Computed values

When K2HgPt(CN)6·2H2O in P21/c, monoclinic is calculated with r2SCAN+rVV10, the volume per atom is 15.4 Å^3/atom. When it is measured, the volume is 16.22 Å³/atom (diffraction).
We ran DFT-HSE06 on Ta2PdS5 in C2/m, monoclinic and found that its computed band-gap energy (incl. SOC) is 0.00 eV.
We ran HSE06 + SOC on free holes in chalcopyrite magnesium silicon arsenide and found that its 900 K Seebeck coefficient when doped to 1e+18 carriers per cubic centimeter is 664 uV/K, its 900 K Seebeck coefficient when doped to 1e+19 carriers per cubic centimeter is 468 uV/K, its 900 K Seebeck coefficient when doped to 1e+20 carriers per cubic centimeter is 287 uV/K and its 900 K Seebeck coefficient when doped to 1e+21 carriers per cubic centimeter is 142 uV/K.
We ran DFT-PBEsol on substitutional P on the Si site (next to 1 Al and 6 Mn) in Mn3Al2Si3 in P-1, triclinic (1 out of 12) and found that its density of states within about 0.4 eV of the Fermi energy is 0.597 states/eV per atom, its spin polarization near the Fermi level is -40.22 %, its net spin magnetisation per cell is 9.87 μ_B and its maximum local spin moment is 1.124 μ_B.
We ran PBEsol+DMFT at 600 K with J = 0.1 eV and a fixed double counting on Cs2MgNbTe4 in I-42m (j: 0.1, double counting: fixed, bands: pbesol, kelvin: 600) and found that its magnetic-ion contribution to the states at the poorer edge of the DMFT gap (0 if there is no gap or a wide band sets it) is 0.00 %.
When As2Se3 in C2/m is calculated with HISS, the computed direct gap Eg,dir is 1.351 eV. As measured, As2Se3 (phase not stated) has a smallest direct gap of 2.0 eV (single crystal, 300 K, optical absorption).
When P4/nmm SrHBr(001) on Fd-3m Si(100) is calculated with r2SCAN+rVV10 with HSE06 band edges, the valence band offset ΔEv (positive if lower in Si) is -2.41 eV and the conduction band offset ΔEc (positive if lower in Si) is 1.25 eV.
We ran DFT-HSE06 on a CuAlTeS(11-1) slab in Cc, monoclinic (top layer Cu, then S, from the bulk band edges) and found that its surface electron affinity is 3.20 eV.
We ran DFT-HSE06 on Cs3WF6 in P4/mnc, tetragonal and found that its magnitude of the largest W magnetic moment within atomic spheres is 1.51 μ_B.
When free holes in Zr2RuPdSb2 in I-42d, tetragonal is calculated with r2SCAN + SOC (remark: The undoped crystal's own electrons and holes change the coefficient by 10 μV/K or more up to 10¹⁹ per cm³ at 900 K, and the second set's often at heavier doping and lower temperature too. Those values hang on the gap, and on giving electrons and holes the same relaxation time. HSE06 gives these bands a gap of 1.14 eV), the 300 K Seebeck coefficient when doped to 1e+18 carriers per cubic centimeter is 561 uV/K, the 300 K Seebeck coefficient when doped to 1e+19 carriers per cubic centimeter is 366 uV/K, the 300 K Seebeck coefficient when doped to 1e+20 carriers per cubic centimeter is 199 uV/K and the 300 K Seebeck coefficient when doped to 1e+21 carriers per cubic centimeter is 110 uV/K.
We ran DFT-r2SCAN on the 99Ru Mössbauer spectrum of BaCoRuO6 in P312, trigonal and found that its Ru IS vs. Ru metal is 0.40 mm/s, its electric quadrupole interaction parameter eQV_zz for ruthenium is -0.48 mm/s, its EFG tensor eigenvalue Vzz for Ru is -6.16 ×10²¹ V/m² and its asymmetry parameter of the electric field gradient at Ru is 0.00.
We ran DFT-r2SCAN on Zr6Ru5Pd in Immm, orthorhombic and found that its closest Zr–Ru contact distance is 2.80 Å and its closest Zr–Pd contact distance is 2.85 Å.